- amorphous Zr44La22Si20Hf14 oxide: r²SCAN+rVV10 (remark: a learned potential made the glass) k_min(300 K) in the Cahill-Pohl model 0.91 W/m-K, high-temperature limit of the Cahill-Pohl minimum thermal conductivity 1.0 W/m-K, longitudinal sound velocity 5.07 km/s, shear wave velocity 2.59 km/s
- Pd14GaSn [P4/mmm]: r2SCAN meta-GGA real relative permittivity (n² − k²) at 633 nm -12, imaginary relative permittivity (2nk) at 633 nm 19
- tetragonal Sr₄AsSe₂Cl [I4/mmm, #139]: r²SCAN + SOC valence-band spin splitting 0.00 meV, valence-band spin-splitting coefficient α 0.00 eV Å, spin-orbit-induced spin splitting in the conduction band 0.00 meV, spin-splitting strength α in the conduction band 0.00 eV Å
- LuTi on amorphous HfO2: r²SCAN with HSE06 band edges (remark: a learned potential made the glass; doubtful) barrier height ΦBp 4.57 eV
- orthorhombic FeNi₁₄Ir [Amm2, #38]: r2SCAN meta-GGA magnetisation μ0M 0.93 T, DOS spin polarization at EF -70 %
- rhombohedral LaCoNi₂ [R-3m, #166]: r2SCAN meta-GGA mean atoms-in-molecules (AIM) charge on La 1.44 e, mean atoms-in-molecules (AIM) charge on Co -0.18 e, mean atoms-in-molecules (AIM) charge on Ni -0.63 e
- orthorhombic dicalcium germanide, p-type conduction: HSE06 + SOC thermoelectric power at 300 K and a carrier density of 1e+18 cm⁻³ 432 μV/K, thermoelectric power at 300 K and a carrier density of 1e+19 cm⁻³ 240 μV/K, thermoelectric power at 300 K and a carrier density of 1e+20 cm⁻³ 85 μV/K
- InSiS3 [C2/m], P on S's site, site 4i at 0.31 0 0.11: r²SCAN+rVV10 with HSE06 band edges transition level ε(+3/+1) measured from the VBM 0.15 eV, transition level ε(+3/+1) measured down from the CBM 2.14 eV, transition level ε(+1/0) measured from the VBM 0.83 eV, donor ionization energy (+1/0) 1.46 eV, acceptor ionization energy (0/−1) 0.95 eV, transition level ε(0/−1) measured down from the CBM 1.33 eV
- ZrGeO4 [I41/a], (101) surface, ending in ZrO over O, from the bulk band edges: r2SCAN meta-GGA conduction band minimum below the vacuum level 2.19 eV
- triclinic CrTe₅ [P-1, #2]: r²SCAN+rVV10 interlayer slip barrier per unit area 3.56 meV/Å², interlayer slip barrier (harder-to-shear interface if there are two) 3.56 meV/Å²
- rhombohedral Hf₆O (0001) [R-3, #148]: r2SCAN meta-GGA electron work function 4.19 eV
- trigonal Mg₂As₂Te₂Se₃ [P-3m1, #164], temperature: 600, carriers: electrons, doping: 19: phonons at Γ and the response to a field (r²SCAN+rVV10) ε_static as supplied to AMSET 76.0, effective POP energy 25 meV
- triclinic C₁₁H₁₂BrClN₂O₂ [P-1, #2]: r²SCAN+rVV10 mean atoms-in-molecules (AIM) charge on C 0.28 e, mean atoms-in-molecules (AIM) charge on H 0.24 e, mean atoms-in-molecules (AIM) charge on O -1.22 e, mean atoms-in-molecules (AIM) charge on N -1.35 e, mean atoms-in-molecules (AIM) charge on Br -0.06 e, mean atoms-in-molecules (AIM) charge on Cl -0.77 e
- K2TeO4 [I-42m]: HSE06+BSE lowest direct exciton binding energy 3.268 eV, first bright exciton energy EX 2.788 eV
- trigonal Ca₆Pt₂Au [P-31m, #162]: r²SCAN+rVV10 (remark: doubtful: it includes the strain energy of another functional's geometry) formation enthalpy -0.64 eV/atom
- orthorhombic S₂O₆I₂F₂ [P2₁2₁2₁, #19]: r²SCAN+rVV10 mean atoms-in-molecules (AIM) charge on S 4.03 e, mean atoms-in-molecules (AIM) charge on I 0.67 e, mean atoms-in-molecules (AIM) charge on O -1.33 e, mean atoms-in-molecules (AIM) charge on F -0.72 e
- TaMo2CrN2 [P4mm]: r2SCAN meta-GGA average DOS within approximately ±0.4 eV of the Fermi level 0.375 states/eV per atom, electron spin polarization in an energy window around EF 17.77 %, maximum local spin moment 2.409 μ_B
- chalcopyrite CuInS2 [I-42d]: r2SCAN meta-GGA modulus of elasticity in shear 27.2 GPa, Young's modulus (Y) 72.7 GPa, lateral contraction ratio ν 0.34, ρ 4.75 g/cm3, bulk modulus (K) 73.6 GPa, elastic anisotropy (universal index) 1.1; vs expt.: density = 4.71 g/cm³ (chalcopyrite), bulk modulus = 75 GPa
- NaLi2Rh3Te6 [R-3]: HSE06 hybrid DFT ρ 6.642 g/cm3, mean NN distance 2.756 Å, a-axis lattice constant 6.988 Å, unit-cell edge length c 19.71 Å, average nearest-neighbor distance at the 6-coordinate Te site 2.864 Å
- tetragonal Sc₅RhIn₄ (101) [P4/mmm, #123], thickness t = 12.5 Å: DFT (PBEsol) surface formation energy 1.49 J m⁻²
- orthorhombic SrTcO₃ [Pnma, #62], 300 K: r2SCAN meta-GGA a-axis lattice thermal conductivity 5.4 W/m-K, lattice thermal conductivity along the b axis 4.4 W/m-K, lattice thermal conductivity κl in the c direction 5.0 W/m-K
- orthorhombic Sc₃SbTe₂ [Immm, #71]: DFT (PBEsol) Debye temperature ΘD from the average sound velocity 284.4 K
- orthorhombic La₂Au₂Ge₃ [Cmcm, #63]: r2SCAN meta-GGA volume per atom 22.4 Å^3/atom
- rhombohedral Sc₃Hg₄Cd [R-3m, #166]: r2SCAN meta-GGA volume per atom 21.2 Å^3/atom
- orthorhombic Hf₆Co₄Cu₅Au [Amm2, #38], -2.4% uniaxial deformation along [001], cell otherwise fixed: DFT (PBEsol) calculated E_gap 0.00 eV
- Sc3PtAl3Ge2 [P-62m]: r2SCAN meta-GGA superconducting gap parameter Δ 0.50 meV, relative variation of the superconducting energy gap Δ 79 %, London penetration depth λL 80 nm, coherence length ξ 97 nm, phonon-enhanced Sommerfeld coefficient 16 mJ/(K² mol of formula units), sum of the spin-up and spin-down DOS at the Fermi energy 0.47 per eV per atom
- orthorhombic TlVO(SO₄)₂ [P2₁2₁2₁, #19], Si_V: r²SCAN with HSE06 band edges unpaired-electron count n_unp at a net charge of +3 0.00, unpaired-electron count n_unp at a net charge of +1 0.00, unpaired-electron count n_unp at a net charge of 0 1, unpaired-electron count n_unp at a net charge of -1 0.00
- C(111) (diamond structure) covered by Na(110): r²SCAN+rVV10 with HSE06 band edges barrier height ΦBn 3.60 eV
- tetragonal titanium dioxide [I4/m, #87], N_O (2-fold site), site fraction 1/24: DFT (PBEsol) (remark: doubtful) calculated largest Eg near the Fermi energy 0.494 eV; vs expt.: undoped TiO2 (phase not stated): band gap = 3.2 eV (pure)
- Na3AgU2S6 [C2/m]: r2SCAN meta-GGA volume per atom 22.7 Å^3/atom
- tetragonal La₂ZnP₄ [P-4m2, #115]: r2SCAN meta-GGA absolute value of eQV_zz/h at the zinc nucleus 1.84 MHz, highest-frequency Zn NQR line 0.552 MHz
- monoclinic WRe₁₆OsAs₄₂ [Cm, #8]: HSE06 hybrid DFT calculated E_gap 0.00 eV